Calculated properties

When PtRh3Co12 (space group Imm2, #44) (double counting: fixed, kelvin: 600) is calculated with r²SCAN+DMFT at 600 K with a fixed double counting, the magnetic ions' share of the states at the poorer edge of the gap by DMFT, taken as 0 if there is no gap or a wide band sets it is 0.00 %.
When Heusler ScPd2Sn (space group Fm-3m) is calculated with r²SCAN+rVV10, quasi-harmonic to first order, the mean linear thermal expansion at 300 K by r2SCAN is 15.4 10⁻⁶/K, the mean linear thermal expansion from 300 to 1000 K by r2SCAN is 15.8 10⁻⁶/K, the mean Grüneisen parameter at 300 K by r2SCAN is 2.78 and the thermal pressure coefficient at 300 K by r2SCAN is 6.48 MPa/K.
When InAgNaF6 (space group P42nm, #102) is calculated with r2SCAN meta-GGA, the electron mass (in the ab plane) is 13 m_e and the electron mass (along c) is 42 m_e.
When RuNiTe4 (space group P21/c, #14) is calculated with r2SCAN meta-GGA, the theoretical band gap is 0.0 eV.
When Pt7MnGe2(100) (space group I4/mmm, #139) (7.9 Å slab) is calculated with DFT (PBEsol), the surface energy is 1.8 J/m2.
We ran r²SCAN+U on CoLi2O2 (space group P-3m1, #164) and found that its free path beyond which half of the heat is carried at 300 K by the Boltzmann equation in r2SCAN+U is 28.0 nm and its share of the heat-carrying phonons' scattering that is by four-phonon collisions at 300 K by the Boltzmann equation in r2SCAN+U is 7.2 %.
When RuMnAs (space group P-62m, #189) is calculated with r2SCAN meta-GGA, the resistivity times mean free path along worst axis is 57.3 ×10⁻¹⁶ Ω m² and the spin polarisation of current is -45 %.
When CaBi2O10P2 (space group Fdd2, #43) is calculated with r2SCAN meta-GGA, the field gradient Vzz (Ca) is -1.91 ×10²¹ V/m², the field gradient's asymmetry (Ca) is 0.45, the quadrupole coupling size (Ca) is 1.88 MHz, the highest NQR line (Ca) is 0.395 MHz, the field gradient Vzz (Bi) is -16.9 ×10²¹ V/m² and the field gradient's asymmetry (Bi) is 0.92.
We ran r2SCAN meta-GGA on Y4CSe3 (space group Cmmm, #65) and found that its states at the Fermi level per eV per atom of its element (Y 4d) is 0.49, its states at the Fermi level per eV per atom of its element (C 2p) is 0.068 and its states at the Fermi level per eV per atom of its element (Se 4p) is 0.063.
When Ir4BaSb12(310) (space group Im-3, #204) is calculated with r2SCAN meta-GGA, the work function is 4.3 eV.
We ran r2SCAN meta-GGA on TlPO3 (space group P21/c, #14) and found that its strongest infrared line is 1235 cm-1, its strongest infrared line's intensity is 791 km/mol, its total infrared intensity is 3314 km/mol and its highest polar longitudinal frequency is 1296 cm-1.
In experiments on Pb3Zr5 (P63/mcm), the volume is 23.04 Å³/atom (diffraction). When Pb3Zr5 (space group P63/mcm, #193) is calculated with B3LYP, the volume is 24 Å³/atom.
When Cu4O3 (space group I41/amd) is calculated with r2SCAN meta-GGA, the mean Bader charge (Cu) is 0.84 e and the mean Bader charge (O) is -1.12 e.
We ran HSE06 hybrid DFT on CdNa2GeS4 (space group I-4, #82) and found that its theoretical band gap is 3.4 eV.
We ran DFT (PBEsol) on Nb8CuNi3Pt12 (space group R-3m) and found that its density of states within about 0.4 eV of the Fermi level is 1.073 states/eV per atom.
We ran r²SCANh on GaCd7Mg23CuO32 (space group Cm, #8) and found that its energy of formation is -2.4 eV/atom.
When Co2(OH)3Br (space group C2/m) (at 300 K) is calculated with r²SCAN+U, the lattice thermal conductivity is 4.5 W/(m K), the isotopically pure lattice thermal conductivity is 4.5 W/(m K), the lattice thermal conductivity in 100 nm grains is 3.4 W/(m K), the lattice thermal diffusivity is 1.9 mm²/s and the isochoric heat capacity is 2.37 MJ/(m³ K).
When Zn2RuZr3 (space group P-3m1, #164) is calculated with r2SCAN meta-GGA, the states at the Fermi level is 0.39 per eV per atom.
When electrons in In2SnS (space group I-42d) is calculated with r²SCAN + spin-orbit coupling (remark: The undoped crystal's own electrons and holes change the coefficient by 10 μV/K or more up to 10¹⁸ per cm³ at 300 K, up to 10¹⁸ at 600 K and up to 10¹⁹ at 900 K, and the second set's often at heavier doping and lower temperature too. Those values hang on the gap, and on giving electrons and holes the same relaxation time. r2SCAN can close a real gap. HSE06 gives these bands a gap of 0.25 eV), the Seebeck coefficient at 300 K (doping 1e+18 per cm³) is -65 μV/K and the Seebeck coefficient at 300 K (doping 1e+19 per cm³) is -37 μV/K.
When Ni2FeSe4 (space group C2/m) is calculated with r²SCAN + spin-orbit coupling, the magnetic anisotropy constant is 0.79 MJ/m³, the magnetic anisotropy energy is 0.21 meV per magnetic atom and the spin magnetisation is 0.16 T.
When AlMg3Sr4 (space group P4/mmm, #123) is calculated with r2SCAN meta-GGA, the width of hyperbolic range is 0.00 eV and the mean interband ε2 from 800 to 2500 nm is 21.
When Pb4Rb3F12 (space group Im-3, #204) is calculated with r2SCAN meta-GGA, the nearest neighbours (Pb–F) is 2.38 Å and the nearest neighbours (Rb–F) is 2.90 Å.
We ran PBEsol+DMFT on Cr4N(010) (space group Fdd2, #43) (4.6 Å slab) and found that its largest lasting moment of a d shell in the paramagnet is 1.755 μB and its largest instantaneous moment of a d shell is 2.608 μB.
When GaAu4Mg5 (space group P4/mmm, #123) is calculated with r2SCAN meta-GGA, the mean Bader basin volume (Mg) is 5.8 Å³, the mean Bader basin volume (Au) is 29.9 Å³ and the mean Bader basin volume (Ga) is 28.5 Å³.
When SiS2 (space group C2/c, #15) is calculated with r²SCAN+rVV10, the energy above competing phases is -458 meV/atom.
We ran r2SCAN meta-GGA on Sc12Co6Sn (space group Im-3) and found that its states at the Fermi level is 0.41 per eV per atom.
We ran r2SCAN meta-GGA on FeNi2 (space group C2/m) and found that its field gradient Vzz (Fe) is -1.46 ×10²¹ V/m² and its field gradient's asymmetry (Fe) is 0.66.
When T′-La2PdO4 (space group I4/mmm) is calculated with r2SCAN meta-GGA, the colour CIELAB (L*) is 44, the colour CIELAB (a*) is -1, the colour CIELAB (b*) is -6 and the colour CIELAB (C*) is 6.
We ran r2SCAN meta-GGA on Ca2Mg2Zn (space group Cmc21) and found that its unscreened plasma energy of free electrons is 3.48 eV, its least unscreened plasma energy over polarisations is 2.23 eV, its lowest plasmon is 10.38 eV, its plasmonic quality −ε1/ε2 at 633 nm is 1.4, its sunlight absorbed by an opaque piece is 26 % and its daylight through a 10 nm film is 37 %.
We ran r2SCAN meta-GGA on the (100) surface of AgCd2GaO4 (space group I-42m) (12.8 Å film) and found that its surface electron affinity is 6.3 eV.
When RbBiF4 (space group Pmmn) is calculated with r2SCAN meta-GGA, the theoretical least direct gap with spin-orbit coupling is 4.96 eV.
When ZnCuTi2 (space group Fm-3m, #225) is calculated with r2SCAN meta-GGA, the electrons per atom (filled shells, Ti 3d) is 3.1, the band centre from the Fermi level (filled shells, Ti 3d) is -1.69 eV, the electrons per atom (filled shells, Cu 3d) is 9.6, the band centre from the Fermi level (filled shells, Cu 3d) is -3.47 eV, the electrons per atom (filled shells, Zn 3d) is 9.9 and the band centre from the Fermi level (filled shells, Zn 3d) is -7.44 eV.